chalcopyrite P$_{2}$SnZn, -3% uniaxial deformation along [110] by HISS+SOC → calculated smallest direct gap 1.931 eV [measured: unstrained P2SnZn (chalcopyrite, I-42d): band gap = 1.6 eV]
C$_{12}$H$_{8}$N$_{2}$O$_{5}$ (C2/c, No. 15) by r²SCAN+rVV10 → mean Bader basin volume (C) 10.3 Å³, mean Bader basin volume (H) 5.6 Å³, mean Bader basin volume (O) 16.2 Å³, mean Bader basin volume (N) 7.2 Å³
S$_{6}$Sc$_{3}$Y (P2$_{1}$/m, No. 11) by hybrid DFT (HSE06) → calculated band gap 1.56 eV
UTe4Br5 (P-1), (001) surface, ending in Br over Te by r²SCAN+rVV10 → surface energy 0.14 J/m²
Br$_{6}$Cu$_{2}$Ir (R$\bar{3}$, No. 148) by r²SCAN+D3(BJ) → net moment 0.11 μB per atom
Co$_{2}$Sn$_{3}$ (R$\bar{3}$c, No. 167) by DFT (r2SCAN) → states at the Fermi level per eV per atom of its element (Co 3d) 0.54, states at the Fermi level per eV per atom of its element (Sn 5s) 0.043, states at the Fermi level per eV per atom of its element (Sn 5p) 0.23
AuAlS2 (R-3m) by hybrid DFT (HSE06) → energy of formation -0.84 eV per atom
Ag$_{3}$Mo$_{2}$Rh$_{3}$ (Amm2, No. 38) by r²SCAN+SOC → energy of formation 0.31 eV per atom
Rb2CoPu3O12 (P-1) by r²SCAN+U → other spins edge below the valence band top 0.22 eV, other spins edge above the conduction band bottom 0.20 eV
F$_{5}$GeKMn (C2/c, No. 15) by r²SCAN+U → electrons per atom (filled shells, Ge 4p) 0.9, band centre from the valence band top (filled shells, Ge 4p) -4.75 eV, electrons per atom (filled shells, F 2p) 5.7, band centre from the valence band top (filled shells, F 2p) -4.12 eV
F$_{2}$Pd (Pa$\bar{3}$, No. 205) by DFT-PBEsol → volume 12.2 Å³ per atom [measured: F2Pd (P42/mnm): volume = 13.87 Å³/atom (diffraction)]
LaNiPtSn2 (P4/nmm) by DFT (r2SCAN) → states at Fermi level with spin-orbit coupling 0.57 per eV per atom
CaSe$_{3}$Ti (P6$_{3}$/mmc, No. 194) by r²SCAN+rVV10 → mean Bader charge (Ca) 1.61 e, mean Bader charge (Ti) 1.67 e, mean Bader charge (Se) -1.09 e
MoRuV (P4/nmm, No. 129) by DFT (r2SCAN) → shear modulus 112 GPa, Young's modulus 293 GPa, Poisson ratio 0.31, density 9.66 g/cm³, hydrostatic bulk modulus 255 GPa, universal anisotropy index 0.12
AlGaN$_{4}$Sc$_{2}$ (P4mm, No. 99) by HLE17 (remark: doubtful) → mean electron mass 0.34 electron masses
K$_{2}$Mn$_{3}$Te$_{4}$ (Ibam, No. 72) by r²SCAN+rVV10 (remark: without LO-TO splitting) → top optical phonon 221 cm⁻¹
Co$_{8}$Cu$_{3}$Li$_{4}$Sb$_{4}$Sc$_{3}$Sn$_{6}$Zr$_{7}$ (Cm, No. 8), (010)-oriented surface, non-spin-polarized by DFT (r2SCAN) → surface energy 1.57 J/m²
Mn$_{5}$Ru (Cmmm, No. 65) by DFT (r2SCAN) → net moment 0.00 μB per atom
SrCO$_{3}$(001) (Pnma) with a TiB$_{2}$(0001) (P6/mmm) overlayer by r²SCAN+rVV10 → shortest distance across 2.09 Å, interface dipole 4.43 eV
Ag$_{2}$GeHgSeTe$_{3}$ (Cm, No. 8) by r²SCAN+rVV10 → rms displacement along one axis at 298 K (Ag) 0.214 Å, rms displacement along one axis at 298 K (Hg) 0.211 Å, rms displacement along one axis at 298 K (Ge) 0.130 Å, rms displacement along one axis at 298 K (Te) 0.157 Å, rms displacement along one axis at 298 K (Se) 0.150 Å
BH$_{5}$LiN (Pbca, No. 61), free holes by r²SCAN + SOC → highest power factor over relaxation time (300 K) 19 ×10¹⁰ W/(m K² s), highest power factor over relaxation time (600 K) 32 ×10¹⁰ W/(m K² s), highest power factor over relaxation time (900 K) 40 ×10¹⁰ W/(m K² s)
Ge$_{2}$Ni$_{2}$Y$_{3}$ (Immm, No. 71) by DFT (r2SCAN) → states at the Fermi level per eV per atom of its element (Y 4d) 0.59, states at the Fermi level per eV per atom of its element (Ni 3d) 0.66, states at the Fermi level per eV per atom of its element (Ge 4s) 0.020, states at the Fermi level per eV per atom of its element (Ge 4p) 0.49
CaCuO2 (Cmmm) by DFT (r2SCAN) → volume 12.0 Å³ per atom
F$_{4}$MgRa (Cmc2$_{1}$, No. 36) by DFT (r2SCAN) → electrons per atom (filled shells, F 2p) 5.8, band centre from the valence band top (filled shells, F 2p) -1.12 eV
AlMgOsTa (F$\bar{4}$3m, No. 216) by DFT (r2SCAN) → cohesive energy with spin-orbit coupling 5.51 eV/atom
Nb$_{2}$Pd$_{9}$Zn (P4/mmm, No. 123), $\mathrm{Pd_{Nb}}^{0}$ defect, 24-site supercell by DFT-PBEsol (remark: doubtful: the average over energy may be far from the value at the Fermi level itself, and can even change the other way) → density of states within about 0.4 eV of the Fermi level 0.673 states/eV per atom
CsCuNi$_{3}$O$_{8}$ (P6$_{3}$/mmc, No. 194) by r²SCAN+U → density 4.18 g/cm³, energy above competing phases 27 meV/atom
matlockite-type CaClH by r²SCAN+rVV10 → bulk modulus 50 GPa
Cl$_{6}$GeLi$_{2}$Mn (R3, No. 146) by r²SCAN+U → distance to the next valence band of its spin 0.15 eV
Ca2Y3TiO8 (Cm) by PBEsol+DMFT → largest lasting moment of a d shell in the paramagnet 0.847 μB, largest instantaneous moment of a d shell 1.332 μB
AgNbTe$_{2}$ (Cm, No. 8) by r²SCAN+rVV10 → mean interband ε2 from 800 to 2500 nm 10
crystalline W$_{3}$TaN$_{4}$ gate electrode on Al$_{2}$O$_{3}$, interfacial oxygen 7 nm⁻² by r²SCAN with HSE06 band edges (remark: a learned potential made the glass; doubtful) → hole barrier 2.718 eV